Computed values

Bi₃SbSe₆ (P2₁/m) / r2SCAN+rVV10 / volume 29 A^3/atom
zircon-type ErO₄V / vdW-DF-cx / modulus of elasticity in shear (isotropic) 54.2 GPa / E_iso 145 GPa / ν (polycrystalline) 0.334 / C11 266 GPa / C12 53.9 GPa / C13 88.6 GPa; vs experiment: C11 = 256.6 GPa (Brillouin scattering), C12 = 53 GPa (Brillouin scattering), C13 = 79 GPa (Brillouin scattering)